First-principles data

formula & space group & case & theory & remark & result & lab value \\
\hline
calcium orthostannate & Imma & O vacancy (VO), Wyckoff site 8h, x = 0, y = 0.04, z = 0.25 & r2SCAN with HSE06 band edges & further charges may be stable & zero-phonon transition energy for hole capture by the q = +1 defect 2.28 eV; mean energy of the phonons coupled to hole capture by a centre of charge +1 47 meV & - \\
cubic antiperovskite Sr$_3$SnO & - & - & r2SCAN+rVV10 & - & average phonon frequency of the Sr atoms 113 cm-1; average phonon frequency of the Sn atoms 90 cm-1; average phonon frequency of the O atoms 297 cm-1 & - \\
MgHf$_3$Ru$_4$ & P4/mmm & - & r²SCAN & - & V$_{zz}$(Mg) -0.13 ×10²¹ V/m²; electric field gradient asymmetry η at the magnesium nucleus 0.00; size of the Mg NMR quadrupolar coupling C$_Q$ 0.622 MHz; maximum magnesium nuclear quadrupole resonance (NQR) frequency 0.187 MHz & - \\
F-43m InP(110) on F-43m BeSe(110) & - & - & r2SCAN+rVV10 & - & interfacial work of separation 0.337 J/m^2; minimum interfacial distance 2.19 angstrom; interfacial dipole shift 0.0439 eV & - \\
CsAgBr$_2$ & P4/nmm & - & HSE & - & average volume per atom 37.1 Å³ per atom & CsAgBr2 (Cmcm): volume = 33.86 Å³/atom (diffraction) \\
InSbGeTe$_4$ & R3m & - & r2SCAN+rVV10 & - & a 4.252 angstrom; c 40.66 angstrom; D$_{calc}$ 6.412 g/cm3; mean nearest-neighbour (NN) spacing 2.944 angstrom; minimum first-shell distance around Sb 2.981 angstrom; maximum first-shell Sb–neighbour separation r$_{max}$ 3.199 angstrom & InSbGeTe4 (trigonal): density = 6.4722 g/cm³ (X-ray density from lattice parameters) \\
K$_2$PtSe$_2$ & Immm & - & r2SCAN+rVV10 & - & maximum phonon frequency 233 cm-1; highest LO phonon frequency at Γ 233 cm-1; average phonon wavenumber 130 cm-1; Debye temperature from the mean phonon frequency 249 K; maximum phonon gap 0 cm-1; E$_{ZPE}$ 24.1 meV per atom & - \\
tetragonal SnO$_2$(101) on rhombohedral CaPdF$_6$(11$\bar{2}$0) & - & - & r2SCAN+rVV10 & - & interfacial work of separation 0.98 J/m^2; minimum interfacial distance 2.14 angstrom; interfacial dipole shift -0.60 eV & - \\
LiNbIrTl & F$\bar{4}$3m & - & PBEsol+DMFT & - & largest persistent d-electron local moment in the paramagnet 0.049 μB; largest instantaneous d-electron local moment 1.731 μB & - \\
Sr$_2$ZnBiAs & Cmc2$_1$ & - & HSEsol & - & average volume per atom 30.1 Å³ per atom & - \\
GdAl$_3$ (10$\bar{1}$1) & R$\bar{3}$m & top layer GdAl, then Gd & r²SCAN & - & work function Φ 3.14 eV & - \\
BaZn$_3$ScGaO$_7$ & P6$_3$mc & conduction-band electrons & r2SCAN+SOC & - & Seebeck coefficient S at T = 900 K and doping concentration 1e+18 cm⁻³ -503 μV/K; Seebeck coefficient S at T = 900 K and doping concentration 1e+19 cm⁻³ -308 μV/K; Seebeck coefficient S at T = 900 K and doping concentration 1e+20 cm⁻³ -134 μV/K & - \\
TaO & Pm-3m & - & r²SCAN & - & superconducting pairing gap 0.23 meV; relative spread of the superconducting gap 68 %; London magnetic penetration depth 45 nm; coherence length ξ 450 nm; Sommerfeld constant γ including the electron-phonon factor (1 + λ) 1.9 mJ/(K² mol of formula units); Fermi-level density of states g(E$_F$) summed over spin 0.26 per eV per atom & - \\
Ba$_2$YGaS$_5$ & P$\bar{1}$ & - & HSE & - & calculated minimum direct band gap 3.25 eV; calculated E$_g$ (with SOC) 2.97 eV & - \\
ZrMoN & P31m & - & PET-OMat-S (machine-learned potential) & - & Hill-averaged shear modulus G$_H$ 103.5 GPa; Young's modulus (Voigt–Reuss–Hill average) 267.9 GPa; second-order elastic constant C$_{11}$ 359.7 GPa; second-order elastic constant C$_{12}$ 125.3 GPa; second-order elastic constant C$_{13}$ 161.2 GPa; second-order elastic constant C$_{33}$ 338.6 GPa & - \\
Lu$_4$Ru$_7$Ge$_6$ & Im$\bar{3}$m & - & r²SCAN & - & electron occupation of the 5d subshell per lutetium atom 2.2; mean energy of the filled lutetium 5d states measured from the Fermi level -2.96 eV; electron occupation of the 4f subshell per lutetium atom 14; mean energy of the filled lutetium 4f states measured from the Fermi level -4.24 eV; electron occupation of the 4d subshell per ruthenium atom 7.4; mean energy of the filled ruthenium 4d states measured from the Fermi level -2.11 eV & - \\
La$_6$Sn$_2$AsTe$_3$ & C2/m & - & r2SCAN+rVV10 & - & mean energy of the filled tellurium 5s states measured from the Fermi level -11.79 eV; electron occupation of the 5p subshell per tellurium atom 4.5; mean energy of the filled tellurium 5p states measured from the Fermi level -3.53 eV & - \\
CsCl-type SmRh(110) contact to trigonal CaZn$_2$P$_2$(0001) & - & - & r2SCAN+rVV10 with HSE06 band edges & this method failed a lab check: a barrier's change between two metals on one substrate; 4f levels left out & Schottky barrier Φ$_n$ 0.54 eV; Schottky barrier Φ$_p$ 0.96 eV & - \\
Rb$_2$NpNbO$_6$ & Fm$\bar{3}$m & - & r²SCAN & - & total magnetic moment per atom 0.00 μB/atom & - \\
Ta$_2$PtC & R$\bar{3}$m & - & r²SCAN & - & reflectance dip wavelength 410 nm; reflectivity at the dip wavelength 45 % & - \\
AgHgAsS$_3$ & Cc & - & r2SCAN+SOC & - & Seebeck coefficient S of the undoped material at 900 K -574 μV/K & - \\
AgCuAl$_2$Se$_4$ & I$\bar{4}$2m & substitutional Gd on the Ag site (GdAg) & r2SCAN with HSE06 band edges & - & zero-phonon transition energy for hole capture by the q = 0 defect 0.94 eV; Franck–Condon shift for hole capture at charge 0 0.58 eV; mean energy of the phonons coupled to hole capture by a centre of charge 0 24 meV; lower bound to the Huang-Rhys S factor for hole capture at a centre in charge state 0 24.4; classical barrier for nonradiative hole capture in charge state 0 0.06 eV & - \\
AgIn$_2$PSe$_2$ & I$\bar{4}$m2 & Ag vacancy (VAg) & HSE & - & (0/-1) defect level above the top of the valence band 0.06 eV; (0/-1) defect level below the bottom of the conduction band 0.80 eV & - \\
yttrium borate & R$\bar{3}$c & - & r2SCAN+SOC & - & hole-band spin splitting 0.00 meV; valence-band spin-splitting constant 0.00 eV Å; spin-splitting energy ΔE (CB) 0.00 meV; k-linear conduction-band spin-splitting coefficient 0.00 eV Å & - \\
Ba$_2$Ca$_2$Rh & C2/m & - & r2SCAN+rVV10 & - & 11 component of the elastic stiffness tensor in Voigt notation 21.6 GPa; 12 component of the elastic stiffness tensor in Voigt notation 11.8 GPa; 13 component of the elastic stiffness tensor in Voigt notation 5.2 GPa; 22 component of the elastic stiffness tensor in Voigt notation 30.1 GPa; 23 component of the elastic stiffness tensor in Voigt notation 12.6 GPa; 33 component of the elastic stiffness tensor in Voigt notation 26.4 GPa & - \\
ordered Mg$_{0.4}$Cd$_{0.6}$Se & I$\bar{4}$m2 & substitutional Li on the Cd site (LiCd), at (0, 0, 0.2) on a 4e lattice site & r2SCAN+rVV10 with HSE06 band edges & further charges may be stable & PL band width W(300 K) for electron capture by the 0 state 0.38 eV & - \\
YAu4P2F & Pmmn & - & r2SCAN+rVV10 & - & total magnetic moment per atom 0.00 μB/atom & - \\
Cs$_3$(NH$_3$)$_4$F$_3$ & I$\bar{4}$3d & - & r²SCAN & - & 11 component of the elastic stiffness tensor in Voigt notation 35.8 GPa; 12 component of the elastic stiffness tensor in Voigt notation 18.1 GPa; 44 component of the elastic stiffness tensor in Voigt notation 9.2 GPa & - \\
Sr$_2$AuAs & R$\bar{3}$m & - & r2SCAN+rVV10 shifted to the HSE06 gap & - & refractive index perpendicular to the c axis at 589 nm 3.80; refractive index at 589 nm for light polarized along c 3.97 & - \\
KCrAs$_2$O$_7$ & P$\bar{1}$ & - & r2SCAN+U & - & average volume per atom 14.0 Å³ per atom & - \\
ZnTiN2 & Pna21 & - & r²SCAN & - & 44 component of the elastic stiffness tensor in Voigt notation 64.3 GPa; 55 component of the elastic stiffness tensor in Voigt notation 59.4 GPa; 66 component of the elastic stiffness tensor in Voigt notation 64.3 GPa & - \\
RuTe$_8$Cl$_2$ & C2/c & - & r2SCAN+rVV10 & - & electron occupation of the 3p subshell per chlorine atom 5.6; Cl 3p-band center vs. VBM (occupied states) -2.62 eV & - \\